Simulation summary

Al₃NbHf₄ in #123; r²SCAN; plasma frequency: 2.24 eV; rms Fermi velocity: 3.68 ×10⁵ m/s; resistivity times mean free path: 38.6 ×10⁻¹⁶ Ω m²; lowest plasma frequency: 2.02 eV; highest plasma frequency: 2.62 eV; resistivity times mean free path along best axis: 29.2 ×10⁻¹⁶ Ω m²
BaCoZnAs2 in Imma, double counting: fixed, bands: r2scan, kelvin: 600; r2SCAN+DMFT at 600 K with a fixed double counting, paramagnetic; paramagnet's gap by DMFT: 0.0 eV; paramagnet's largest lasting local moment along one axis by DMFT: 1.04 μB; largest instantaneous local moment along one axis by DMFT: 1.66 μB
PtRuY₄ in #15; r²SCAN; absorption of a small sphere in water (400 to 700 nm): 17 μm²/μm³; absorption of a small sphere in water (700 to 1350 nm): 6.6 μm²/μm³
Tl3NdBi2S6 in C2/m; r2SCAN+rVV10 shifted to the HSE06 gap; refractive index at long wavelengths: 3.17; electronic permittivity: 10.0; refractive index at 589 nm: 3.85; birefringence at long wavelengths: 0.029; birefringence at 589 nm: 0.042; onset of direct absorption at 1 per μm: 2.11 eV
HgAg₂SiTeS₃ in #8; r2SCAN with spin–orbit coupling (remark: The undoped crystal's own electrons and holes change the coefficient by 10 μV/K or more up to 10¹⁸ per cm³ at 600 K and up to 10¹⁹ at 900 K, and the second set's often at heavier doping and lower temperature too. Those values, of which some even have their sign reversed, hang on the gap, and on giving electrons and holes the same relaxation time. r2SCAN usually makes a gap too narrow. HSE06 gives these bands a gap of 1.09 eV); undoped Seebeck coefficient (best conducting, 300 K): -230 μV/K; undoped Seebeck coefficient (best conducting, 600 K): -90 μV/K; undoped Seebeck coefficient (best conducting, 900 K): -63 μV/K; undoped Seebeck coefficient (second, 300 K): -821 μV/K; undoped Seebeck coefficient (second, 600 K): -440 μV/K; undoped Seebeck coefficient (second, 900 K): -330 μV/K
WFeCo2 in Fm-3m; r²SCAN; formation energy: 0.09 eV/atom
Mn2Fe(CN)6 in P-31m; r²SCAN; bulk modulus: 72 GPa
Fe3O2(PO4)2 in P21/c; r2SCAN+U and HSE06; highest polar longitudinal frequency: 1247 cm-1
La2Pd2O5 in P42/m, Pd vacancy, in the growth that favours it most; r2SCAN with HSE06 band edges (remark: further charges may be stable); formation energy with Fermi level at valence band top (charge -1): 3.36 eV; formation energy with Fermi level at valence band top (charge -2): 4.13 eV
In0.1875Al0.8125As/GaAs0.5625P0.4375 on GaAs(001); HSE06 with spin–orbit coupling; electron barrier from the first layer into the second: 0.096 eV; hole barrier from the first layer into the second: -0.272 eV; theoretical first layer's gap: 1.848 eV; theoretical second layer's gap: 1.672 eV
magnesium metagermanate ilmenite; r²SCAN; volume: 9.7 Å³/atom; vs measured: volume = 9.67 Å³/atom (diffraction)
WV in #221; r²SCAN; bulk modulus: 259 GPa